We ran DFT-PBE on Ti3O5 [C2/m] (compare: mixture) and found that its equilibrium volume V0 (GGA-PBE) is 10.86 Å³ per atom and its formation energy (DFT-PBE) is -2.940 eV per atom. As measured, Ti3O5 (Cmcm) has a volume of 10.77 Å³/atom (diffraction). As measured, Ti3O5 (β) has a formation enthalpy of -585 kcal/mol (298 K). We ran DFT-PBE on YPt2Si2 [P4/nmm] (compare: elements) and found that its equilibrium volume V0 (GGA-PBE) is 17.43 Å³ per atom and its formation energy (DFT-PBE) is -1.094 eV per atom. When SmZn5 [P6/mmm] (compare: unasked) is calculated with DFT-PBE (remark: 4f levels left out), the equilibrium volume V0 (GGA-PBE) is 17.52 Å³ per atom and the formation energy (DFT-PBE) is -0.304 eV per atom. When SmZn5 (P6/mmm) is measured, the volume is 17.68 Å³/atom (diffraction). We ran DFT-PBE on ZrGeTe [P4/nmm] (compare: elements) and found that its equilibrium volume V0 (GGA-PBE) is 23.37 Å³ per atom and its formation energy (DFT-PBE) is -0.796 eV per atom. Experiment gives it a volume of 21.42 Å³/atom (diffraction). When NaLiBe2N2 [Aea2] (compare: mixture) is calculated with DFT-PBE, the equilibrium volume V0 (GGA-PBE) is 11.24 Å³ per atom and the formation energy (DFT-PBE) is -0.715 eV per atom. We ran DFT-PBE on LaCuBi2 [P4/nmm] (compare: mixture) and found that its equilibrium volume V0 (GGA-PBE) is 27.09 Å³ per atom and its formation energy (DFT-PBE) is -0.554 eV per atom. When TlLuSe2 [R-3m] (compare: elements) is calculated with DFT-PBE, the equilibrium volume V0 (GGA-PBE) is 28.55 Å³ per atom and the formation energy (DFT-PBE) is -1.331 eV per atom. We ran DFT-PBE on Rb2CoS3 [C2/m] (compare: mixture) and found that its equilibrium volume V0 (GGA-PBE) is 30.38 Å³ per atom, its formation energy (DFT-PBE) is -0.703 eV per atom and its maximum atomic magnetic moment (PBE) is 2.03 μB. When ThZrO4 [C2/c] (compare: mixture) is calculated with DFT-PBE, the equilibrium volume V0 (GGA-PBE) is 13.82 Å³ per atom and the formation energy (DFT-PBE) is -3.611 eV per atom. We ran DFT-PBE on V4C2N [P4122] (compare: mixture) and found that its equilibrium volume V0 (GGA-PBE) is 9.97 Å³ per atom and its formation energy (DFT-PBE) is -0.707 eV per atom. We ran DFT-PBE on Ca2MgCd [P4/mmm] (compare: mixture) and found that its equilibrium volume V0 (GGA-PBE) is 29.67 Å³ per atom and its formation energy (DFT-PBE) is -0.222 eV per atom.